First-principles data

As measured, bulk CdI2 (phase not stated) has a band gap of 3.48 eV. Within rVV10, a sheet of CdI2 [P-3m1] (2 layers) is found to have a calculated energy gap of 2.12 eV.

triclinic C11H11N3S2 [P-1, #2] was studied in HSE06, where its calculated energy gap equals 3.68 eV.

In experiments on unstrained VO2 (phase not stated), the band gap is 0.61 eV (semiconducting phase, from analysis of transport data, electrical measurements). tetragonal rutile vanadium dioxide (under +1.12% shear between [110] and [001]) was studied in MS-B86bl, where its calculated energy gap equals 0.00 eV.

monoclinic InAgTeSe [Cc, #9] (P1 ordering, 67% unlike pairs) was studied in optPBE-vdW (remark: doubtful: the gap is so narrow that the bands may be crossed or inverted), where its calculated energy gap equals 0.04 eV.

SnSiSe4 [I-42m] was studied in G0W0 with spin-orbit coupling, where its calculated energy gap equals 1.48 eV.

tetragonal SnZrS4 [P-4m2, #115] was studied in HSE06, where its calculated energy gap equals 1.78 eV.

SrPt2AlSi [P4/nmm] was studied in r2SCAN, where its calculated energy gap equals 0.00 eV.

tetragonal Ga2CO [I-42d, #122] was studied in HSE06, where its calculated energy gap equals 2.63 eV.

trigonal RhC6N6H3 [P-31m, #162] (-2.4% (0001) biaxial strain) was studied in r2SCAN, where its calculated energy gap equals 5.67 eV.

half-Heusler SnIrMn was studied in r2SCAN, where its calculated energy gap equals 0.00 eV.

triclinic Fe4PbAs10O22 [P-1, #2] (-1% (001) biaxial strain) was studied in LDA (remark: not the ground state), where its calculated energy gap equals 0.25 eV.

Within HSE06, triclinic RePCl9 [P-1, #2] is found to have a calculated energy gap of 2.77 eV.

Within r2SCAN, cubic CaCs6Ge8 [Pa-3, #205] is found to have a calculated energy gap of 1.98 eV.

Experimentally, ScBa2SbO6 (Fm-3m) has a band gap of 4.2 eV (powder, diffuse reflectance). double perovskite ScBa2SbO6 was studied in HSE06, where its calculated energy gap equals 5.35 eV.

rhombohedral Pu3PaNa3Se8 [R-3m, #166] was studied in HSE06, where its calculated energy gap equals 1.73 eV.

Within HSE06, rhombohedral zinc hexafluorogermanate (ZnGeF6) [R-3, #148] is found to have a calculated energy gap of 7.27 eV.

cubic PtCo3N [Pm-3m, #221] was studied in M06-SX, where its calculated energy gap equals 0.00 eV.

Within HSE06, rhombohedral BiBa4O6 [R-3c, #167] ((10-10) biaxial strain, ε∥ = +2.4%, ε⊥ = 0) is found to have a calculated energy gap of 0.00 eV.

Within HSE06, monoclinic Zr3Ba2S8 [C2/m, #12] is found to have a calculated energy gap of 2.38 eV.

When unstrained Cu2ZnGeS4 (kesterite, I-4) is measured, the optical gap is 1.85 eV (powder, 298 K, direct-transition Tauc plot, synthesized with 5% sulfur excess, diffuse reflectance). kesterite Cu2ZnGeS4 [I-4] (-2% uniaxial strain along [110]) was studied in mBJ, where its calculated energy gap equals 1.32 eV.

Within r2SCAN, monoclinic IrRb2H7 [C2/c, #15] is found to have a calculated energy gap of 4.31 eV.

Within HSE06, monoclinic LiSi2As3 [Cc, #9] is found to have a calculated energy gap of 1.23 eV.

The (100) surface plane of tetragonal NaK2SbO4 [I-4, #82] (film thickness 15.3 Å) was studied in HSE06, where its calculated energy gap equals 4.18 eV.

Within HLE16, trigonal Zn4HgCdTe6 [P3m1, #156] is found to have a calculated energy gap of 1.09 eV.

Within HSE06, Mg16B144PN15 [R3m] is found to have a calculated energy gap of 2.34 eV.

rhombohedral bismuth antimonide (BiSb) [R3m, #160] was studied in HSE06, where its calculated energy gap equals 0.06 eV.

monoclinic VPbCsS4 [P2_1/m, #11] was studied in HSE06, where its calculated energy gap equals 2.49 eV.

orthorhombic NaB15 [I2_12_12_1, #24] was studied in HSE06, where its calculated energy gap equals 2.12 eV.

Within HSE06+D3, tetragonal AlAgPo2 [I-42d, #122] (remark: without spin-orbit coupling) is found to have a calculated energy gap of 0.72 eV.

Within HSE06, orthorhombic Sn2GaInBa3 [Imm2, #44] is found to have a calculated energy gap of 0.00 eV.

Within r2SCAN, Ca2NiAg [Cmcm] is found to have a calculated energy gap of 0.00 eV.

orthorhombic Co2SrSbN [Cmcm, #63] was studied in HSE06, where its calculated energy gap equals 0.00 eV.